HfO<sub>2</sub> (Pbcn, no. 60)
functional: r²SCAN
G: 83 GPa
elastic modulus: 217 GPa
lab value: HfO2 (P21/c): shear modulus = 109.2 GPa (powder, sonic resonance at room temperature), Young's modulus = 283.6 GPa (powder, sonic resonance at room temperature)

FeNiIr<sub>2</sub> (I-4m2, no. 119)
functional: r²SCAN
G: 121 GPa
elastic modulus: 317 GPa

Ta<sub>2</sub>Nb<sub>4</sub>W (P-1, no. 2)
functional: r²SCAN
G: 46.2 GPa
elastic modulus: 129 GPa
Poisson ratio (ν): 0.39
ρ<sub>calc</sub>: 12.3 g/cm³
B: 199 GPa
universal anisotropy index A^U: 0.48

Ba<sub>3</sub>B<sub>19</sub>O<sub>7</sub> (C2, no. 5)
functional: r²SCAN
G: 129 GPa
elastic modulus: 301 GPa

Pd<sub>13</sub>B<sub>2</sub> (P-1, no. 2)
functional: r²SCAN
G: 41.8 GPa
elastic modulus: 116 GPa
Poisson ratio (ν): 0.39
ρ<sub>calc</sub>: 11 g/cm³
B: 173 GPa
universal anisotropy index A^U: 0.57

Ba<sub>3</sub>PdO<sub>4</sub> (Immm, no. 71)
functional: r2SCAN+rVV10
G: 36 GPa
elastic modulus: 96 GPa

Y2CoIrAl (Imm2)
functional: r²SCAN
G: 40.4 GPa
elastic modulus: 108 GPa
Poisson ratio (ν): 0.33
ρ<sub>calc</sub>: 7.74 g/cm³
B: 106 GPa
universal anisotropy index A^U: 0.38

PrTeCl (P4/nmm, no. 129)
functional: r2SCAN+rVV10
G: 33.0 GPa
elastic modulus: 84.9 GPa
Poisson ratio (ν): 0.28
ρ<sub>calc</sub>: 6.09 g/cm³
B: 65.7 GPa
universal anisotropy index A^U: 0.30